Simulation summary

compound; symmetry; system; theory; remark; result; experimental value
CrNbO4; C2/m; -; r2SCAN+U; -; calculated minimum vertical gap between the valence and conduction bands 3.10 eV; CrNbO4 (alloy, P42/mnm): band gap 2.39 eV (UV-vis diffuse reflectance)
K2DyBiS4; P2/m; -; HSE06; 4f levels left out; calculated minimum vertical gap between the valence and conduction bands 2.99 eV; -
chalcopyrite CuInSe2; I-42d; on the r2SCAN structure; PBEsol-1/2; -; calculated minimum vertical gap between the valence and conduction bands 0.75 eV; band gap 1.04 eV (chalcopyrite, 300 K)
In5S5Br; Pmn21; -; HSE06; -; "calculated minimum vertical gap between the valence and conduction bands 1.87 eV; bandgap calculated with spin–orbit coupling (SOC) 1.75 eV"; -
C14H12N2O3S; P-1; -; r2SCAN+rVV10; -; calculated minimum vertical gap between the valence and conduction bands 2.59 eV; -
Li2BaSnTe4; I-42m; -; HSE06; -; "calculated minimum vertical gap between the valence and conduction bands 1.22 eV; bandgap calculated with spin–orbit coupling (SOC) 1.21 eV; calculated Eg^dir (with SOC) 1.21 eV"; -
Fr3CoF6; P-1; -; r2SCAN+U; -; "calculated minimum vertical gap between the valence and conduction bands 2.62 eV; bandgap calculated with spin–orbit coupling (SOC) 2.55 eV"; -
ZnAl2SnAs4; I-4; -; HSE06; -; calculated minimum vertical gap between the valence and conduction bands 1.55 eV; -
Ca3LaAsTe2Se; R3m; -; r2SCAN+rVV10; -; calculated minimum vertical gap between the valence and conduction bands 1.81 eV; -
CuAuAl2O4; R-3m; -; HSE06; -; "calculated minimum vertical gap between the valence and conduction bands 2.75 eV; bandgap calculated with spin–orbit coupling (SOC) 2.14 eV; density ρ 7.45 g cm⁻³; energy above the convex hull of competing phases 88 meV/atom"; -
YMn2O5; Pbam; -; HSE06; -; calculated minimum vertical gap between the valence and conduction bands 3.07 eV; optical gap 1.21 eV
hexagonal dipraseodymium trioxide; -; structure from r2SCAN relaxation; CAM-B3LYP; 4f levels left out; calculated minimum vertical gap between the valence and conduction bands 8.75 eV; -
SbICl6; P-1; -; r2SCAN+rVV10; -; "calculated minimum vertical gap between the valence and conduction bands 1.53 eV; bandgap calculated with spin–orbit coupling (SOC) 1.35 eV"; -
KH2SeI; Pmma; -; HSE06; -; "calculated minimum vertical gap between the valence and conduction bands 4.68 eV; bandgap calculated with spin–orbit coupling (SOC) 4.44 eV; calculated Eg^dir (with SOC) 4.44 eV"; -
indium monoantimonide-I; -; -; HSE06; -; calculated minimum vertical gap between the valence and conduction bands 0.29 eV; band gap 0.18 eV (sphalerite, at Γ)
Rb3YU2Te6; C2/m; -; HSE06; -; calculated minimum vertical gap between the valence and conduction bands 1.31 eV; -